* ScRuCoP2 in I-4m2: PBEsol elastic modulus C33 350.6 GPa, elastic modulus C44 82.54 GPa, intraband plasma frequency ω_p (isotropic average) 4.287 eV, ħω_p,ab 3.698 eV, c-axis unscreened plasma energy 5.271 eV, ρ × λ (directional average) 13.00 10⁻¹⁶ Ω m²
* LuNi2B2C in I4/mmm: PBE elastic modulus C33 310 GPa, elastic modulus C44 56.3 GPa, elastic modulus C66 140 GPa [expt.: C33 = 306.8 GPa (77 K, ultrasonic phase method), C44 = 59.7 GPa (77 K, ultrasonic phase method), C66 = 157.1 GPa (77 K, ultrasonic phase method)]
* Al2MoNb3C2 in P3m1: PBEsol elastic modulus C33 303.7 GPa, elastic modulus C44 151.3 GPa, Poisson's ratio (Voigt–Reuss–Hill average) 0.231, polycrystalline longitudinal sound velocity 7.227 km/s, transverse elastic wave velocity in the polycrystal 4.274 km/s, Debye temperature (elastic) 584.9 K
* CdScCsCl6 in P312: PBEsol elastic modulus C33 16.96 GPa, elastic modulus C44 6.07 GPa, Poisson's ratio (Voigt–Reuss–Hill average) 0.337, polycrystalline longitudinal sound velocity 2.912 km/s, transverse elastic wave velocity in the polycrystal 1.443 km/s, Debye temperature (elastic) 150.9 K
* GaTi4C2As in P-6m2: PBEsol elastic modulus C33 278.8 GPa, elastic modulus C44 126.8 GPa, Poisson's ratio (Voigt–Reuss–Hill average) 0.277, polycrystalline longitudinal sound velocity 6.946 km/s, transverse elastic wave velocity in the polycrystal 3.856 km/s, Debye temperature (elastic) 541.9 K
* tiemannite (HgSe): rev-vdW-DF2 elastic modulus C33 54.0 GPa, elastic modulus C44 18.9 GPa, elastic modulus C66 18.9 GPa [expt.: C44 = 22 GPa (cubic)]
* VTa2SiC4 in P3m1: r2SCAN elastic modulus C33 356.3 GPa, elastic modulus C44 67.09 GPa, Poisson's ratio (Voigt–Reuss–Hill average) 0.315, polycrystalline longitudinal sound velocity 6.418 km/s, transverse elastic wave velocity in the polycrystal 3.336 km/s, Debye temperature (elastic) 480.2 K
* cubic perovskite KMnF3 in Pm-3m: vdW-DF3-opt2 elastic modulus C33 120 GPa, elastic modulus C44 24.2 GPa, elastic modulus C66 24.2 GPa [expt.: C44 = 25.6 GPa (perovskite, single crystal, 298 K, Brillouin light scattering)]
* InLi in Fd-3m: rev-vdW-DF2 elastic modulus C33 36.0 GPa, elastic modulus C44 26.2 GPa, elastic modulus C66 26.2 GPa [expt.: C44 = 26.66 GPa (single crystal, 293 K, ultrasonic)]
* Zr2TaC2N in I4/mmm: PBEsol elastic modulus C33 622.7 GPa, elastic modulus C44 169.8 GPa, intraband plasma frequency ω_p (isotropic average) 6.204 eV, ħω_p,ab 6.338 eV, c-axis unscreened plasma energy 5.927 eV, ρ × λ (directional average) 10.46 10⁻¹⁶ Ω m²
* chalcopyrite GaCuS2: r2SCAN elastic modulus C33 119.3 GPa, elastic modulus C44 52.69 GPa, Poisson's ratio (Voigt–Reuss–Hill average) 0.307, polycrystalline longitudinal sound velocity 5.608 km/s, transverse elastic wave velocity in the polycrystal 2.957 km/s, Debye temperature (elastic) 370.1 K [expt.: Debye temperature = 356 K (T to 0 K limit)]
* VGdO4 in I4_1/amd: vdW-DF-cx elastic modulus C33 302 GPa, elastic modulus C44 42.7 GPa, elastic modulus C66 13.0 GPa
* BNbO4 in I-4: PBEsol elastic modulus C33 157.6 GPa, elastic modulus C44 44.70 GPa, Poisson's ratio (Voigt–Reuss–Hill average) 0.371, polycrystalline longitudinal sound velocity 8.187 km/s, transverse elastic wave velocity in the polycrystal 3.705 km/s, Debye temperature (elastic) 472.2 K
* monazite LaPO4: r2SCAN elastic modulus C33 183 GPa, elastic modulus C44 46.8 GPa, elastic modulus C66 47.2 GPa
* VYB4 in P6/mmm: PBEsol elastic modulus C33 423.4 GPa, elastic modulus C44 226.4 GPa, Poisson's ratio (Voigt–Reuss–Hill average) 0.128, polycrystalline longitudinal sound velocity 9.869 km/s, transverse elastic wave velocity in the polycrystal 6.448 km/s, Debye temperature (elastic) 994.3 K
* Mo2VTi2 in R-3m: PBEsol elastic modulus C33 278.6 GPa, elastic modulus C44 64.52 GPa, Poisson's ratio (Voigt–Reuss–Hill average) 0.367, polycrystalline longitudinal sound velocity 5.829 km/s, transverse elastic wave velocity in the polycrystal 2.668 km/s, Debye temperature (elastic) 363.2 K